DFT results

r²SCAN predicts that beta-AsLiSe2 (remark: signs depend on the cell's orientation) has a Pockels coefficient (r11) of -3.85 pm/V, a Pockels coefficient (r62) of 1.55 pm/V, a Pockels coefficient (r21) of 0.98 pm/V and a Pockels coefficient (r42) of 0.56 pm/V.

PET-MAD-S 1.6 (machine-learned potential) gives C3NbTi2W3 [P3m1] an energy of formation of -0.45 eV/atom.

r²SCAN predicts that perovskite CaS3Zr has a static permittivity of 45.6.

r²SCAN predicts that Li14N6O3P2 [P-3] (temp. 600 K) has a median free path (heat carriers) of 10 nm, a median speed (heat carriers) of 5.5 km/s and a median lifetime (heat carriers) of 1.7 ps.

r²SCAN gives MnSi [P21/c] a shear modulus of 87.6 GPa, a Young's modulus of 227 GPa, a Poisson ratio of 0.29, a density of 5.88 g/cm³, a hydrostatic bulk modulus of 182 GPa and a universal anisotropy index of 0.45. Measurements on MnSi (P213) find a density of 5.88 g/cm³ and a bulk modulus of 164 GPa.

r²SCAN predicts that AsRhZr2 [P21/m] has a nearest neighbours (Rh–As) of 2.61 Å, a nearest neighbours (Zr–Rh) of 2.71 Å and a nearest neighbours (Zr–As) of 2.75 Å.

LDA gives HfN [P63/mmc] a calculated band gap of 0.00 eV. Measurements on HfN (Fm-3m) find a band gap of 0 eV (a metal, no gap).

r2SCAN+rVV10 gives CeI2O [R3m] a calculated band gap of 0.32 eV.